First-principles data

Within r2SCAN+rVV10 shifted to the HSE06 gap, Sc(NH3)3Cl3 (P-1) is found to have a photon energy at which the direct absorption coefficient reaches 1 μm⁻¹ of 5.92 eV, a calculated blueshift of the absorption onset from the bandgap of 0.12 eV, a photon energy at which the direct absorption coefficient reaches 10 μm⁻¹ of 6.07 eV, a coefficient of direct absorption for 589 nm light of 0.00 per μm and an ideal solar cell efficiency for a 0.5 μm thick absorber with direct absorption only of 0.0 %.
RbAgSb2S4 (C2) was studied in MACE-MPA-0 (machine-learned potential), where its wavenumber of the lowest-lying optical phonon at the Brillouin zone centre (negative if imaginary) equals -44.10 cm^-1.
Mg3ZrO5 (P-1) was studied in DFT (r2SCAN), where its density ρ equals 4.21 g/cm^3, its energy relative to competing phases equals 62 meV/atom and its cohesion energy equals 5.95 eV/atom.
indium vanadate-V was studied in DFT (r2SCAN), where its formation enthalpy equals -2.26 eV/atom.
Within DFT (r2SCAN), ZnTi4N3 (P6_3/mmc) is found to have a color coordinate L* of 82, an a* coordinate in CIELAB color space of 1, a yellowness (b*) of 4 and a CIELAB chroma of 5.
Within DFT (r2SCAN), MgCu2-type CaAl2(100) is found to have a WF of 3.29 eV.
Within r2SCAN with HSE06 band edges, P on the Al site (P_Al) in ordered Ga0.25Al0.75P (P-43m) is found to have a (+2/+1) level relative to the valence band maximum of 1.26 eV, a (+2/+1) level's depth below the conduction band minimum of 1.06 eV, a (+1/0) level relative to the valence band maximum of 1.59 eV, a donor ionization energy (+1/0) of 0.73 eV, an acceptor ionization energy (0/−1) of 2.22 eV and a (0/−1) level's depth below the conduction band minimum of 0.10 eV.
Within rVV10, a 2D sheet of ordered Hf0.75Ti0.25S0.75Se1.25 (Pm) (1 layer) is found to have a cleaving energy of 0.39 J/m2.
Within PET-OMat-S (machine-learned potential), Zr2InN (P63/mmc) (+0.75% uniaxial strain along [0001]) (remark: without LO-TO splitting) is found to have a highest phonon wavenumber at q = 0 (without LO–TO splitting) of 500 cm^-1.
CuScOSe(101) (P4/nmm) (Se-terminated, with CuO beneath, from the bulk band edges) was studied in DFT (r2SCAN), where its E_vac − E_VBM equals 5.52 eV.
C2O2N2Br2 (P2_12_12_1) was studied in r2SCAN+rVV10, where its Br 4p electron count per atom (filled states) equals 4.9 and its Br 4p-band center vs. VBM (occupied states) equals -2.61 eV.
glassy Si8B23C43H26 (ρ = 2.093 g/cm³) was studied in r2SCAN+rVV10 (remark: a learned potential made the glass; this method failed its lab check; its conductivities tend to be low), where its Allen-Feldman thermal conductivity at 100 K equals 0.357 W m-1 K-1, its Allen-Feldman thermal conductivity at 150 K equals 0.574 W m-1 K-1, its Allen-Feldman thermal conductivity at 200 K equals 0.756 W m-1 K-1, its Allen-Feldman thermal conductivity at 250 K equals 0.902 W m-1 K-1, its Allen-Feldman thermal conductivity at 400 K equals 1.18 W m-1 K-1 and its Allen-Feldman thermal conductivity at 500 K equals 1.28 W m-1 K-1.
Within r2SCAN+rVV10 with HSE06 band edges, Ga vacancy in AgCuInGaTe4 (I-4) (in the growth that favours it most) (remark: further charges may be stable) is found to have a formation energy (charge 0, Fermi level at VBM) of 1.66 eV, a formation energy (charge -1, Fermi level at VBM) of 2.12 eV, a formation energy (charge -2, Fermi level at VBM) of 2.41 eV and a formation energy (charge -3, Fermi level at VBM) of 3.08 eV.
Within DFT (r2SCAN), NaAl(SeO4)2 (C2/m) is found to have a single-crystal elastic constant C11 of 96.6 GPa, a single-crystal elastic constant C12 of 47.1 GPa, a single-crystal elastic constant C13 of 12.7 GPa, a single-crystal elastic constant C22 of 214 GPa, a single-crystal elastic constant C23 of 25.3 GPa and a single-crystal elastic constant C33 of 47.9 GPa.
Within r2SCAN+rVV10, C6H6N2O2 (P2_1/c) is found to have a volume of 8.7 Å³ per atom. When C6H6N2O2 (P21/c) is measured, the volume is 9.28 Å³/atom (296 K, diffraction).
Within DFT (r2SCAN), CaMg3O4 (Pmmm) is found to have a formation enthalpy of -2.93 eV/atom.
LiLa4AuO8 (Cmmm) (at 300 K) was studied in DFT (r2SCAN), where its wavenumber below which vibrational modes carry 50% of the heat current equals 67 cm^-1 and its wavenumber below which vibrational modes carry 90% of the heat current equals 321 cm^-1.
Within hybrid DFT (HSE06), CsCu2F7 (C2/c) is found to have a calculated electronic band gap of 3.34 eV.
Within DFT (r2SCAN), Ga4Al2As3Sb3 (P3m1) (+1.5% biaxial strain in the (0001) plane) is found to have a strain energy per atom of 4.732 meV/atom and a mean biaxial stress (tension positive) of 1.971 GPa.
Within DFT (r2SCAN), Ca2GaAlO5 (Ima2) (at 300 K) is found to have a wavenumber below which vibrational modes carry 50% of the heat current of 73 cm^-1 and a wavenumber below which vibrational modes carry 90% of the heat current of 336 cm^-1.
Within DFT (r2SCAN), Mg2CrTiN4 (C2/m) is found to have a density ρ of 4.47 g/cm^3, an energy relative to competing phases of 22 meV/atom, a cohesion energy of 5.04 eV/atom and a density of states at the Fermi level of 0.14 per eV per atom.
Within DFT (r2SCAN), Sc4AuCSb (Cmcm) is found to have an average Bader volume of Sc of 11.7 Å^3, an average Bader volume of Au of 38.3 Å^3, an average Bader volume of C of 16.3 Å^3 and an average Bader volume of Sb of 39.6 Å^3.
Within r2SCAN and r2SCAN+rVV10, 3R-MoSeS (R3m) is found to have a n_o of 3.949 and a n (E ∥ c) of 2.547.
La8CoRu2 (C2/m) was studied in DFT (r2SCAN), where its Ru 4d electron count per atom (filled states) equals 7.4 and its DOS-weighted average of E − E_F over occupied Ru 4d states equals -2.21 eV.
ordered BaTe0.5Se0.5 (R3m) was studied in hybrid DFT (HSE06), where its calculated direct gap E_g^dir equals 2.97 eV, its calculated band gap including spin-orbit coupling equals 2.51 eV and its calculated min. direct gap (incl. SOC) equals 2.81 eV.
Within DFT (r2SCAN), LiBa5Nb4O15 (R-3m) is found to have a charge-current spin polarization P_j of 97 %.
YZnSn2 (P4/nmm) was studied in DFT (r2SCAN), where its single-crystal elastic constant C11 equals 118 GPa, its single-crystal elastic constant C12 equals 52.6 GPa, its single-crystal elastic constant C13 equals 44.8 GPa, its single-crystal elastic constant C33 equals 90.1 GPa, its single-crystal elastic constant C44 equals 31.4 GPa and its single-crystal elastic constant C66 equals 54.0 GPa.
Ag2SO4(001) (Fddd) on top of Ba3Nb2O8(0001) (R-3m) was studied in r2SCAN+rVV10, where its W_sep equals 0.57 J/m2, its minimum atom–atom distance between film and substrate equals 2.32 angstrom and its dipole-induced potential shift at the interface equals 3.01 eV.
Within hybrid DFT (HSE06), Sc5C3N (P6_3mc) is found to have a calculated electronic band gap of 0.62 eV.
A substitutional Zr impurity at the U site (Zr_U) in URu2Si2 (C2/m) (1 in 6) was studied in hybrid DFT (HSE06) (remark: doubtful: it includes the strain energy of another functional's geometry), where its substitution energy E_sub equals 0.26 eV.
RbK2Cu3P2 (R-3m) was studied in DFT (r2SCAN), where its static dielectric constant equals 10.3.
Within DFT (r2SCAN), BaSrSiO4 (P2_1/m) is found to have an average Bader volume of Ba of 24.8 Å^3, an average Bader volume of Sr of 16.5 Å^3, an average Bader volume of Si of 2.8 Å^3 and an average Bader volume of O of 16.9 Å^3.